{"formula": "LiHSeO3", "sg": "P212121", "case": "at 300 K", "xc": "DFT-r2SCAN", "third- to second-order force ratio F_3/F_2 in percent at classical thermal displacements": 19}
{"formula": "CuPt2RhO6", "sg": "No. 12", "case": "temperature: 300", "xc": "Boltzmann equation in PET-MAD, on a structure that the potential relaxed and DFT didn't", "off-diagonal fraction κ_OD/κ_L at 300 K (phonon Boltzmann transport, MLFF) [%]": 0.33, "proportion of heat-carrying phonon scattering due to 4-phonon interactions at 300 K (Peierls-Boltzmann equation, machine-learning force field) [%]": 3.9, "thermal-conductivity-weighted median phonon mean free path at 300 K from the BTE with a machine-learning interatomic potential [nm]": 99.4, "κ_ph(300 K) along a from Boltzmann transport with a machine-learned force field [W/(m·K)]": 53.17, "phononic thermal conductivity κ_ph parallel to the crystallographic b axis at 300 K from the BTE with a machine learning potential (MLP) [W/(m·K)]": 43.01, "lattice thermal conductivity along the c axis at 300 K (BTE, MLIP) [W/(m·K)]": 18.39}
{"formula": "Ba2CaWO6", "sg": "C2/m", "case": "-2% uniaxial strain along [001]", "xc": "DFT-r2SCAN", "calculated band gap [eV]": 3.34, "experiment": "unstrained Ba2CaWO6 (I4/m): optical gap 3.6 eV (at room temperature, from the onset of optical absorption)"}
{"formula": "K2Sr2PuO6", "sg": "No. 12", "xc": "r²SCAN shifted to the HSE06 gap", "long-wavelength index of refraction": 1.80, "electronic part of the relative permittivity (ε_el)": 3.24, "optical constant n at 589 nm": 1.85, "birefringence Δn at long wavelengths": 0.105, "birefringence Δn at 589 nm": 0.129, "lowest photon energy with direct absorption coefficient α_dir ≥ 1 μm⁻¹ [eV]": 2.71}
{"formula": "Ba2AuP", "sg": "I41/amd", "xc": "r²SCAN+rVV10", "cell volume per atom [Å³/atom]": 36.0}
{"formula": "cubic SrO (100) on tetragonal BaTiO3 (100)", "xc": "r²SCAN+rVV10 with HSE06 band edges", "valence-band offset (SrO minus BaTiO3) [eV]": 0.178, "conduction-band offset (SrO minus BaTiO3) [eV]": 1.67}
{"formula": "Hf4NiGe", "sg": "No. 97", "xc": "DFT-r2SCAN", "ε″ (interband, 0.5 eV)": 84, "ε″ (interband, 0.75 eV)": 64, "ε″ (interband, 1 eV)": 45, "ε″ (interband, 1.25 eV)": 37, "ε″ (interband, 1.5 eV)": 26, "ε″ (interband, 2 eV)": 14}
{"formula": "WGe2 (tungsten digermanide)", "sg": "No. 62", "case": "dilute Sb solute", "xc": "DFT-r2SCAN", "remark": "it replaces Ge; with a chemical potential of 0.0 eV for the replaced atom", "E_sol relative to the pure solute element [eV]": 0.79}
{"formula": "Pb2As3O6Br(001) surface", "sg": "No. 11", "case": "outermost layer Br, subsurface As, from the bulk band edges", "xc": "DFT-r2SCAN", "surface ionisation energy [eV]": 6.41}
{"formula": "Ba2CuF6", "sg": "No. 64", "xc": "r²SCAN+U", "total magnetic moment per atom [Bohr magnetons per atom]": 0.11}
{"formula": "Rb2KNpCl6", "sg": "No. 14", "xc": "r²SCAN+U", "E_VBM − E_VBM(opposite spin) [eV]": 2.45, "energy of the other spin channel's band edge above the conduction band minimum [eV]": 0.78}
{"formula": "Sc3CNS", "sg": "No. 164", "xc": "DFT-r2SCAN", "spin polarisation P(E_F) [%]": -14}
{"formula": "Ga3Sn(BO3)4", "sg": "R32", "xc": "r²SCAN shifted to the HSE06 gap", "ordinary index n_o at 589 nm (E ⊥ c)": 1.64, "c-axis refractive index at 589 nm": 1.74}
{"formula": "RbAlTiO4", "sg": "No. 11", "xc": "r²SCAN+rVV10", "total magnetic moment per atom [Bohr magnetons per atom]": 0.00}
{"formula": "BeAg2IBr3", "sg": "No. 8", "xc": "DFT-PBEsol", "bulk modulus B [GPa]": 19}
{"formula": "CdPt3O6", "sg": "No. 65", "xc": "Boltzmann equation in r²SCAN", "proportion of κ_L due to wave-like phonon tunnelling at 300 K (Boltzmann equation, r2SCAN) [%]": 0.44, "anisotropy factor κ_lat(max)/κ_lat(min) at T = 300 K from the BTE with the r2SCAN meta-GGA": 1.57, "lowest directional κ_L at 300 K (r2SCAN, phonon BTE) [W/(m·K)]": 33.21, "r2SCAN Boltzmann-equation mean phonon linewidth relative to frequency at 300 K [%]": 0.47, "Tr(κ_L)/3 (r2SCAN, T = 300 K) [W/(m·K)]": 41.7}
{"formula": "CaCu5-type ThNi5", "xc": "DFT-r2SCAN", "bulk modulus B [GPa]": 173}
{"formula": "TiNbSn2Sb2", "sg": "No. 99", "xc": "DFT-r2SCAN", "V_zz(Ti) [×10²¹ V/m²]": -3.15, "electric field gradient asymmetry η at the titanium nucleus": 0.00, "magnitude of C_Q(Ti) [MHz]": 18.8, "max. NQR freq. (Ti) [MHz]": 4.04, "V_zz(Nb) [×10²¹ V/m²]": -7.80, "electric field gradient asymmetry η at the niobium nucleus": 0.00}
{"formula": "GeSiS3", "sg": "No. 14", "case": "P_Si", "xc": "DFT-HSE06", "(-/+) CTL above the VBM [eV]": 1.68, "(-/+) CTL below the CBM [eV]": 1.22}
{"formula": "BaMgBi3", "sg": "Pbcm", "xc": "r²SCAN+rVV10", "bare plasma frequency ω_pl [eV]": 3.86, "RMS Fermi velocity [×10⁵ m/s]": 7.01, "resistivity–mean free path product (ρλ) [×10⁻¹⁶ Ω m²]": 32.1, "minimum plasma energy ħω_p [eV]": 0.53, "maximum plasma energy ħω_p [eV]": 4.97, "resistivity scaling figure of merit ρλ for the best axis [×10⁻¹⁶ Ω m²]": 17.9}
{"formula": "AgAsO2", "sg": "C2", "xc": "DFT-r2SCAN", "remark": "signs depend on the cell's orientation", "second-order non-linear optical coefficient d16 [pm/V]": 2.21, "second-order non-linear optical coefficient d23 [pm/V]": 1.60, "second-order non-linear optical coefficient d22 [pm/V]": 1.17, "second-order non-linear optical coefficient d14 [pm/V]": 1.06}
{"formula": "In5P2AsNSb", "sg": "No. 8", "xc": "DFT-HSE06", "density of states N(E) averaged over approximately E_F ± 0.4 eV [states/eV per atom]": 0.039}
{"formula": "D022 TaAl3", "sg": "I4/mmm", "xc": "HSE06+SOC", "intrinsic carrier density at 300 K [per cm³]": 3.1e+20, "intrinsic carrier density at 600 K [per cm³]": 3.8e+20, "intrinsic carrier density at 900 K [per cm³]": 4.6e+20}
{"formula": "VOBr (vanadium(III) oxide bromide)", "sg": "No. 59", "case": "(001) slab", "xc": "r²SCAN+rVV10", "surface ionisation energy [eV]": 5.78}
{"formula": "Nd6N3S4Cl", "sg": "Pnma", "xc": "DFT-r2SCAN", "ΔH_f [eV atom⁻¹]": -2.09}
{"formula": "monoclinic zirconium oxide", "sg": "No. 14", "case": "(F_i–Cl_O) defect complex", "xc": "DFT-r2SCAN", "remark": "F_i can rearrange into a lower defect", "binding energy E_b for Cl_O^{+} + F_i^{-} -> (Cl_O-F_i)^{0} (positive if bound) [eV]": 0.76, "binding energy E_b for Cl_O^{0} + F_i^{-} -> (Cl_O-F_i)^{-} (positive if bound) [eV]": 0.64}
{"formula": "MgMnTeO6", "sg": "No. 149", "xc": "r²SCAN+U shifted to the HSE06 gap", "lowest photon energy with direct absorption coefficient α_dir ≥ 1 μm⁻¹ [eV]": 4.14, "calculated optical absorption onset relative to E_g [eV]": 0.27, "lowest photon energy with direct absorption coefficient α_dir ≥ 10 μm⁻¹ [eV]": 4.35, "direct contribution to the absorption coefficient at 589 nm [per μm]": 0.00, "ideal solar cell efficiency for a 0.5 μm thick absorber with direct absorption only [%]": 0.0}
{"formula": "Zr8Co2Rh", "sg": "No. 12", "xc": "DFT-r2SCAN", "450 nm reflectance [%]": 54, "550 nm reflectance [%]": 54, "633 nm reflectance [%]": 56, "650 nm reflectance [%]": 57}
{"formula": "LiTi2CO2(01-12) surface", "sg": "No. 164", "xc": "DFT-r2SCAN", "workfunction [eV]": 3.12}
{"formula": "RbMgBr3", "sg": "No. 194", "xc": "r²SCAN+rVV10", "minimum magnesium–bromine bond distance d_min [angstrom]": 2.65, "minimum rubidium–bromine bond distance d_min [angstrom]": 3.70}
{"formula": "Ag2MgP2S6", "sg": "No. 15", "case": "evaluated at temperature T = 300 K", "xc": "r²SCAN+rVV10", "frequency at 50% cumulative lattice thermal conductivity for 100 nm grains [cm^-1]": 45, "frequency at 90% cumulative lattice thermal conductivity for 100 nm grains [cm^-1]": 146}
{"formula": "CsRbRuCl4Br2", "sg": "No. 119", "xc": "MS-PBEl", "total magnetic moment per atom [Bohr magnetons per atom]": 0.22}